First-principles data

Cs2Sn(NH2)6 (P-3, #147); r2SCAN+rVV10; phonon entropy Sph(50 K) 50 J/(mol K); phonon entropy Sph(100 K) 113 J/(mol K); phonon entropy Sph(200 K) 231 J/(mol K); phonon entropy Sph(298 K) 332 J/(mol K); phonon entropy Sph(600 K) 556 J/(mol K); phonon entropy Sph(1000 K) 754 J/(mol K)
Bi2B8O15 (P2_1, #4); r2SCAN; phonon entropy Sph(50 K) 42 J/(mol K); phonon entropy Sph(100 K) 118 J/(mol K); phonon entropy Sph(200 K) 252 J/(mol K); phonon entropy Sph(298 K) 370 J/(mol K); phonon entropy Sph(600 K) 665 J/(mol K); phonon entropy Sph(1000 K) 940 J/(mol K)
Ag2CdSnS4 (Pmn21); r2SCAN+rVV10; phonon entropy Sph(50 K) 65.6 J/(mol K); phonon entropy Sph(100 K) 134.4 J/(mol K); phonon entropy Sph(200 K) 236.8 J/(mol K); phonon entropy Sph(298 K) 308.0 J/(mol K); phonon entropy Sph(600 K) 441.6 J/(mol K); phonon entropy Sph(1000 K) 542.4 J/(mol K) [experiment: Ag2CdSnS4 (phase not stated): standard entropy 294.4 J/(mol K) (298 K)]
NbMnP (Pnma, #62); r2SCAN; phonon entropy Sph(50 K) 2.7 J/(mol K); phonon entropy Sph(100 K) 16.2 J/(mol K); phonon entropy Sph(200 K) 47.4 J/(mol K); phonon entropy Sph(298 K) 72.0 J/(mol K); phonon entropy Sph(600 K) 120.9 J/(mol K); phonon entropy Sph(1000 K) 158.4 J/(mol K)
akimotoite (MgSiO3) (R-3, #148); r2SCAN; phonon entropy Sph(50 K) 0.5 J/(mol K); phonon entropy Sph(100 K) 5.5 J/(mol K); phonon entropy Sph(200 K) 27.5 J/(mol K); phonon entropy Sph(298 K) 53.5 J/(mol K); phonon entropy Sph(600 K) 120.5 J/(mol K); phonon entropy Sph(1000 K) 179.0 J/(mol K) [experiment: standard entropy 53.7 J/(mol K) (298.15 K, thermal relaxation calorimetry)]
SrCuO2 (Cmcm); r2SCAN; phonon entropy Sph(50 K) 6.0 J/(mol K); phonon entropy Sph(100 K) 25.2 J/(mol K); phonon entropy Sph(200 K) 64.4 J/(mol K); phonon entropy Sph(298 K) 95.6 J/(mol K); phonon entropy Sph(600 K) 158.8 J/(mol K); phonon entropy Sph(1000 K) 208.4 J/(mol K)
Cu2ZnF8 (P2_1/c, #14); r2SCAN; phonon entropy Sph(50 K) 26 J/(mol K); phonon entropy Sph(100 K) 82 J/(mol K); phonon entropy Sph(200 K) 187 J/(mol K); phonon entropy Sph(298 K) 270 J/(mol K); phonon entropy Sph(600 K) 441 J/(mol K); phonon entropy Sph(1000 K) 576 J/(mol K)
Ba2CuZn2P3 (P6_3/mmc, #194); r2SCAN; phonon entropy Sph(50 K) 32.0 J/(mol K); phonon entropy Sph(100 K) 100.8 J/(mol K); phonon entropy Sph(200 K) 208.8 J/(mol K); phonon entropy Sph(298 K) 281.6 J/(mol K); phonon entropy Sph(600 K) 416.8 J/(mol K); phonon entropy Sph(1000 K) 517.6 J/(mol K)
Sb2S3 (C2/m, #12); r2SCAN+rVV10; phonon entropy Sph(50 K) 28.0 J/(mol K); phonon entropy Sph(100 K) 69.0 J/(mol K); phonon entropy Sph(200 K) 133.5 J/(mol K); phonon entropy Sph(298 K) 178.5 J/(mol K); phonon entropy Sph(600 K) 262.5 J/(mol K); phonon entropy Sph(1000 K) 325.0 J/(mol K) [experiment: Sb2S3 (orthorhombic, Pnma): standard entropy 182 J/(mol K)]
CuAlCr4Te8 (F-43m, #216); r2SCAN+rVV10; phonon entropy Sph(50 K) 64 J/(mol K); phonon entropy Sph(100 K) 188 J/(mol K); phonon entropy Sph(200 K) 381 J/(mol K); phonon entropy Sph(298 K) 508 J/(mol K); phonon entropy Sph(600 K) 746 J/(mol K); phonon entropy Sph(1000 K) 923 J/(mol K)
ScPtP (Pnma); r2SCAN; phonon entropy Sph(50 K) 11.4 J/(mol K); phonon entropy Sph(100 K) 31.8 J/(mol K); phonon entropy Sph(200 K) 67.8 J/(mol K); phonon entropy Sph(298 K) 93.6 J/(mol K); phonon entropy Sph(600 K) 143.4 J/(mol K); phonon entropy Sph(1000 K) 180.9 J/(mol K)
TlMoO2(PO4) (Fddd); r2SCAN; phonon entropy Sph(50 K) 36.9 J/(mol K); phonon entropy Sph(100 K) 80.1 J/(mol K); phonon entropy Sph(200 K) 153.0 J/(mol K); phonon entropy Sph(298 K) 210.6 J/(mol K); phonon entropy Sph(600 K) 335.7 J/(mol K); phonon entropy Sph(1000 K) 441.0 J/(mol K)
BaSrMnO4 (I4mm); r2SCAN+U; phonon entropy Sph(50 K) 9.1 J/(mol K); phonon entropy Sph(100 K) 38.5 J/(mol K); phonon entropy Sph(200 K) 102.9 J/(mol K); phonon entropy Sph(298 K) 156.1 J/(mol K); phonon entropy Sph(600 K) 266.7 J/(mol K); phonon entropy Sph(1000 K) 352.8 J/(mol K)
Ba2InAlTe5 (Cmc2_1, #36); r2SCAN+rVV10; phonon entropy Sph(50 K) 86.4 J/(mol K); phonon entropy Sph(100 K) 192.6 J/(mol K); phonon entropy Sph(200 K) 329.4 J/(mol K); phonon entropy Sph(298 K) 414.9 J/(mol K); phonon entropy Sph(600 K) 568.8 J/(mol K); phonon entropy Sph(1000 K) 683.1 J/(mol K)
β-BeO; r2SCAN; phonon entropy Sph(50 K) 0.2 J/(mol K); phonon entropy Sph(100 K) 1.0 J/(mol K); phonon entropy Sph(200 K) 6.4 J/(mol K); phonon entropy Sph(298 K) 14.4 J/(mol K); phonon entropy Sph(600 K) 38.2 J/(mol K); phonon entropy Sph(1000 K) 60.8 J/(mol K) [experiment: BeO (bromellite, P63mc): standard entropy 3.37 cal/(mol K) (298 K)]
CaH4C4O6 (C222_1, #20); r2SCAN; phonon entropy Sph(50 K) 12 J/(mol K); phonon entropy Sph(100 K) 45 J/(mol K); phonon entropy Sph(200 K) 114 J/(mol K); phonon entropy Sph(298 K) 174 J/(mol K); phonon entropy Sph(600 K) 326 J/(mol K); phonon entropy Sph(1000 K) 472 J/(mol K)
mawsonite (Cu6Fe2SnS8); r2SCAN; phonon entropy Sph(50 K) 60 J/(mol K); phonon entropy Sph(100 K) 178 J/(mol K); phonon entropy Sph(200 K) 381 J/(mol K); phonon entropy Sph(298 K) 529 J/(mol K); phonon entropy Sph(600 K) 811 J/(mol K); phonon entropy Sph(1000 K) 1023 J/(mol K)
Ca2ZnO3 (Cmc2_1, #36); r2SCAN; phonon entropy Sph(50 K) 7.2 J/(mol K); phonon entropy Sph(100 K) 30.0 J/(mol K); phonon entropy Sph(200 K) 82.8 J/(mol K); phonon entropy Sph(298 K) 128.4 J/(mol K); phonon entropy Sph(600 K) 222.6 J/(mol K); phonon entropy Sph(1000 K) 296.4 J/(mol K)
CdInPSe (R3m, #160); r2SCAN+rVV10; phonon entropy Sph(50 K) 26.0 J/(mol K); phonon entropy Sph(100 K) 60.8 J/(mol K); phonon entropy Sph(200 K) 113.6 J/(mol K); phonon entropy Sph(298 K) 149.6 J/(mol K); phonon entropy Sph(600 K) 216.8 J/(mol K); phonon entropy Sph(1000 K) 267.2 J/(mol K)
rocksalt BaO (Fm-3m, #225); r2SCAN; phonon entropy Sph(50 K) 9.6 J/(mol K); phonon entropy Sph(100 K) 27.2 J/(mol K); phonon entropy Sph(200 K) 54.4 J/(mol K); phonon entropy Sph(298 K) 72.6 J/(mol K); phonon entropy Sph(600 K) 106.4 J/(mol K); phonon entropy Sph(1000 K) 131.6 J/(mol K) [experiment: standard entropy 70.4 J/(mol K) (298 K)]
Ba4InSbO8 (Cmmm, #65); r2SCAN; phonon entropy Sph(50 K) 36 J/(mol K); phonon entropy Sph(100 K) 120 J/(mol K); phonon entropy Sph(200 K) 267 J/(mol K); phonon entropy Sph(298 K) 378 J/(mol K); phonon entropy Sph(600 K) 601 J/(mol K); phonon entropy Sph(1000 K) 773 J/(mol K)
Ta2AlC MAX phase (P63/mmc); r2SCAN; phonon entropy Sph(50 K) 5.6 J/(mol K); phonon entropy Sph(100 K) 26.0 J/(mol K); phonon entropy Sph(200 K) 64.8 J/(mol K); phonon entropy Sph(298 K) 94.8 J/(mol K); phonon entropy Sph(600 K) 156.4 J/(mol K); phonon entropy Sph(1000 K) 205.2 J/(mol K)
Hf2N2S (P-3m1); r2SCAN; phonon entropy Sph(50 K) 8.0 J/(mol K); phonon entropy Sph(100 K) 30.5 J/(mol K); phonon entropy Sph(200 K) 75.0 J/(mol K); phonon entropy Sph(298 K) 110.5 J/(mol K); phonon entropy Sph(600 K) 186.0 J/(mol K); phonon entropy Sph(1000 K) 247.0 J/(mol K)
BiPtSbO6 (P-31c, #163); r2SCAN; phonon entropy Sph(50 K) 17.1 J/(mol K); phonon entropy Sph(100 K) 54.0 J/(mol K); phonon entropy Sph(200 K) 124.2 J/(mol K); phonon entropy Sph(298 K) 185.4 J/(mol K); phonon entropy Sph(600 K) 319.5 J/(mol K); phonon entropy Sph(1000 K) 428.4 J/(mol K)
SrZrTeO6 (P312, #149); r2SCAN; phonon entropy Sph(50 K) 15.3 J/(mol K); phonon entropy Sph(100 K) 50.4 J/(mol K); phonon entropy Sph(200 K) 120.6 J/(mol K); phonon entropy Sph(298 K) 180.9 J/(mol K); phonon entropy Sph(600 K) 315.0 J/(mol K); phonon entropy Sph(1000 K) 423.9 J/(mol K)
BaSrAgBi (F-43m, #216); r2SCAN+rVV10; phonon entropy Sph(50 K) 54.0 J/(mol K); phonon entropy Sph(100 K) 111.2 J/(mol K); phonon entropy Sph(200 K) 177.2 J/(mol K); phonon entropy Sph(298 K) 216.4 J/(mol K); phonon entropy Sph(600 K) 285.6 J/(mol K); phonon entropy Sph(1000 K) 336.4 J/(mol K)
TbCu3Fe4O12 (Im-3, #204); r2SCAN+U; phonon entropy Sph(50 K) 18 J/(mol K); phonon entropy Sph(100 K) 78 J/(mol K); phonon entropy Sph(200 K) 226 J/(mol K); phonon entropy Sph(298 K) 362 J/(mol K); phonon entropy Sph(600 K) 662 J/(mol K); phonon entropy Sph(1000 K) 904 J/(mol K)
Sr5Sb3F (I4/mcm); r2SCAN+rVV10; phonon entropy Sph(50 K) 65.7 J/(mol K); phonon entropy Sph(100 K) 166.5 J/(mol K); phonon entropy Sph(200 K) 301.5 J/(mol K); phonon entropy Sph(298 K) 387.0 J/(mol K); phonon entropy Sph(600 K) 540.9 J/(mol K); phonon entropy Sph(1000 K) 655.2 J/(mol K)
ScMo2O7F (P2/c); r2SCAN; phonon entropy Sph(50 K) 11 J/(mol K); phonon entropy Sph(100 K) 48 J/(mol K); phonon entropy Sph(200 K) 133 J/(mol K); phonon entropy Sph(298 K) 206 J/(mol K); phonon entropy Sph(600 K) 366 J/(mol K); phonon entropy Sph(1000 K) 498 J/(mol K)
BiCuP2Se6 (R-3, #148); r2SCAN+rVV10; phonon entropy Sph(50 K) 67 J/(mol K); phonon entropy Sph(100 K) 158 J/(mol K); phonon entropy Sph(200 K) 289 J/(mol K); phonon entropy Sph(298 K) 378 J/(mol K); phonon entropy Sph(600 K) 544 J/(mol K); phonon entropy Sph(1000 K) 670 J/(mol K)
GeSiSe3 (C2/m, #12); r2SCAN+rVV10; phonon entropy Sph(50 K) 27.0 J/(mol K); phonon entropy Sph(100 K) 68.5 J/(mol K); phonon entropy Sph(200 K) 132.0 J/(mol K); phonon entropy Sph(298 K) 176.0 J/(mol K); phonon entropy Sph(600 K) 259.5 J/(mol K); phonon entropy Sph(1000 K) 322.0 J/(mol K)
BiAlS2 (C2/c); r2SCAN; phonon entropy Sph(50 K) 20.4 J/(mol K); phonon entropy Sph(100 K) 46.4 J/(mol K); phonon entropy Sph(200 K) 92.4 J/(mol K); phonon entropy Sph(298 K) 126.4 J/(mol K); phonon entropy Sph(600 K) 192.0 J/(mol K); phonon entropy Sph(1000 K) 242.4 J/(mol K)